Simulation summary

Zn4NiAu (space group P4/mmm) by r2SCAN-L → atomic volume 14.0 Å³/atom
MgCdZn4Te6 (space group P3m1) by SevenNet-0 (machine-learned potential) → atomic volume 31.4 Å³/atom
Sr2Mg2Ag4AlIn3 (space group Cm, no. 8) by SOGGA → atomic volume 23.4 Å³/atom
CrPt2Cd (space group P4/mmm) by DFT (r2SCAN) → atomic volume 15.7 Å³/atom
BaSrPBr (space group R3m, no. 160) by r2SCAN+rVV10 → atomic volume 34.0 Å³/atom
2H-niobium(IV) sulfide by rVV10 → atomic volume 19.7 Å³/atom
GaB3P3Sb (space group Cm) by r2SCAN+SOC → atomic volume 15.2 Å³/atom
Ca3Pb(CO3)4 (space group R32, no. 155) by DFT (r2SCAN) → atomic volume 13.1 Å³/atom
NbIrCo2 (space group Amm2, no. 38) by DFT (PBEsol) → atomic volume 12.7 Å³/atom
Ti4CoCu8Al3 (space group P4/mmm, no. 123), +0.8% biaxial strain in the (001) plane by DFT (r2SCAN) (remark: doubtful) → atomic volume 13.4 Å³/atom
Fr2AgAlF6 (space group R-3m, no. 166) by HSEsol → atomic volume 17.5 Å³/atom
CdSnSe2 (space group P4/mmm) by DFT (r2SCAN) → atomic volume 25.0 Å³/atom
CaMn3Sn4O12 (space group Im-3, no. 204) by r2SCAN+U → atomic volume 11.9 Å³/atom
YIr3 (space group Pm-3m) by DFT (r2SCAN) → atomic volume 16.4 Å³/atom
Mg3IrCu2In3 (space group P-62m, no. 189) by DFT (r2SCAN) → atomic volume 17.9 Å³/atom
B2 LaMg (space group Pm-3m, no. 221) by DFT (r2SCAN) → atomic volume 31.5 Å³/atom [experiment: volume 31.29 Å³/atom (diffraction)]
In5SbAs4 (space group I4/mmm) by DFT (r2SCAN) → atomic volume 24.1 Å³/atom
CaTlO6I (space group P312, no. 149) by DFT (LDA) → atomic volume 14.1 Å³/atom
Ga2TaAsO8 (space group Cmmm, no. 65), -1.2% biaxial strain in the (010) plane by r2SCAN+D3(BJ)-ATM+SOC → atomic volume 10.0 Å³/atom
Ni3Fe (space group I4/mmm, no. 139) by hybrid DFT (HSE06) (remark: doubtful) → atomic volume 11.2 Å³/atom [experiment: Ni3Fe (Pm-3m): volume 11.14 Å³/atom (diffraction)]
thiospinel CoRh2S4 (space group Fd-3m) by DFT (r2SCAN) → atomic volume 16.9 Å³/atom
VMn2Cd (space group Cmmm, no. 65) by SevenNet-0 (machine-learned potential) (remark: doubtful: it relaxed to a cell whose proportions differ from the given one's by over 8%) → atomic volume 14.4 Å³/atom
molybdenum(V) fluoride (space group C2/m, no. 12) by vdW-DF2 → atomic volume 14.9 Å³/atom [experiment: volume 14.65 Å³/atom (diffraction)]
dialuminium titanium pentaoxide (space group Cc, no. 9) by hybrid DFT (HSE06) → atomic volume 9.3 Å³/atom